Computed values

compound	symmetry	case	method	remark	result	measured
Ca₂NiIrN₂	Pmmm	-	r²SCAN	-	volume 16 Å³ per atom	-
Rb₃CrF₆	Fm3̄m	double counting: following, kelvin: 600	PBEsol+DMFT at 600 K, paramagnetic	-	paramagnet's largest lasting local moment along one axis by DMFT 2.9 μB; largest instantaneous local moment along one axis by DMFT 3.00 μB	-
TlBa₂PaO₆	C2/m	-	r²SCAN	-	energy above competing phases -38 meV/atom	-
HfSiC₂	P3m1	-	GGA-PBEsol	-	static dielectric constant 18	-
PON	P2₁2₁2₁	-	r²SCAN	-	density 2.77 g/cm³; energy above competing phases 17 meV/atom; cohesive energy 4.94 eV/atom	-
Cs₃LaCu₂Te₄	C2/m	temperature: 300	Boltzmann equation in PET-MAD, on a structure that the potential relaxed and DFT didn't	-	share of the lattice thermal conductivity that is tunnelling between modes at 300 K by the Boltzmann equation in a learned potential 9 %; share of the heat-carrying phonons' scattering that is by four-phonon collisions at 300 K by the Boltzmann equation in a learned potential 12 %; free path beyond which half of the heat is carried at 300 K by the Boltzmann equation in a learned potential 12.1 nm	-
KLi₂PS₄	I4̄2m	-	r²SCAN	-	density 2.05 g/cm³	-
LaAgBiSb	P4/nmm	-	r²SCAN	-	formation energy -0.7 eV per atom	-
MgCdZnS₃	P3m1	-	GGA-PBEsol	-	static dielectric constant 9	-
K₃Pt₄Ge₂	P6̄2m	-	r2SCAN+rVV10	-	density 7.45 g/cm³; energy above competing phases 172 meV/atom; cohesive energy 4.15 eV/atom; states at Fermi level 0.43 per eV per atom	-
LaSbOSe₂	P2/c	start: r²SCAN	G0W0 from r2SCAN	-	least direct gap by G0W0 from r2SCAN 1.24 eV; excess of the least direct gap over the band gap by G0W0 from r2SCAN 0.00 eV	LaSbOSe2 (P4/nmm): band gap = 1.0 eV (powder, diffuse reflectance)
Li₂GeS₃	C2/m	-	r²SCAN	-	formation energy -0.9 eV per atom	-
Zn2P2Se6	R-3	-	r²SCAN	or more	hole mass in the heaviest direction 50 mₑ	-
V₃O₅	Cmc2₁	-	r2SCAN+U	-	largest atomic moment 1.43 μB	V3O5 (P2/c): ordered moment = 1.05 μB (for V, 1.5 K, neutron powder diffraction)
SbCl₃	P6₃/m	-	LDA	-	depth of absorption at 30.4 nm by TDDFT 163.7 nm; depth of absorption at 58.4 nm by TDDFT 15.5 nm; reflectance at 30.4 nm by TDDFT 0.18 %; reflectance at 58.4 nm by TDDFT 5.4 %; depth of absorption at 30.4 nm over that at 58.4 nm 10.5	-
BaCdO2	P3121	-	r2SCAN+rVV10	-	net magnetic moment 0.0 μB per atom	-
CsPbAs	Imm2	-	r2SCAN+rVV10	-	density 6.08 g/cm³; cohesive energy 2.75 eV/atom	-
NaMgP	P6̄2m	-	r²SCAN	-	formation energy -0.7 eV per atom	-
MgZnO₂	Cm	-	PET-OMAD-S (machine-learned potential)	-	transverse speed of sound in a polycrystal 3.103 km/s; elastic Debye temperature 455.8 K	-
La₂MgRhO₆	P2₁/c	-	r²SCAN	-	volume 12 Å³ per atom	volume = 12.37 Å³/atom (diffraction)
Y₅IrTe₄	R3̄m	-	r2SCAN+rVV10, from the optical spectrum	-	plasma energy of the free electrons 2.92 eV	-
PtBi	P6₃/mmc	in the PtSn lattice	LDA	doubtful	mean Fermi velocity 8.864 10⁵ m/s	-
Zr2RuAl3	P63/mmc	-	r²SCAN	-	theoretical band gap 0.0 eV	-
SrAg	P4/mmm	-	GGA-PBEsol	-	density 5.712 g/cm³; mean distance to the nearest neighbour 3.330 Å; mean distance from Sr to its 12 nearest neighbours 3.499 Å; mean distance from Ag to its 12 nearest neighbours 3.499 Å	SrAg (orthorhombic, Pnma): density = 5.13 g/cm³ (X-ray diffraction)
La₅C₂Te₄	I4/m	-	GGA-PBEsol	-	formation energy -1.2 eV per atom	-
AlCl₃	P6₃/mmc	-	r2SCAN+rVV10	-	net magnetic moment 0.0 μB per atom	-
NiAs-type SnCu	-	+1.2% biaxial strain parallel to (0001)	PBE+D3(BJ)+SOC	-	density of states within about 0.2 eV of the Fermi level 0.317 states/eV per atom; mean Fermi velocity 11.17 10⁵ m/s; energy relative to the unstrained cell 3.034 meV/atom; mean in-plane stress, positive in tension 2.201 GPa	-
V₇Pt	Im3̄m	-	r²SCAN	-	net magnetic moment 0.0 μB per atom	-
O3-NaScO₂	R3̄m	-	GW (G0W0 from PBE)	-	theoretical smallest direct gap 6.915 eV	-
AgPdSn₂	P3̄m1	in the AgCuSn₂ lattice	GGA-PBEsol	-	resistivity from phonons at 300 K (in the basal plane) 10.61 μΩ cm; resistivity from phonons at 300 K (along c) 19.46 μΩ cm; electron-phonon coupling constant λ 0.491; electrons' mean free path at 300 K 8.745 nm	-
rock-salt ZrN	Fm-3m	-1% biaxial strain in the (001) plane	GGA-PBEsol	without LO-TO splitting	highest zone-center phonon frequency 529 cm⁻¹	-
BiTaO₄	C2/c	-	r²SCAN	-	density 9.03 g/cm³; energy above competing phases 9 meV/atom; cohesive energy 6.02 eV/atom	BiTaO4 (phase not stated): density = 9.149 g/cm³ (from XRD lattice parameters)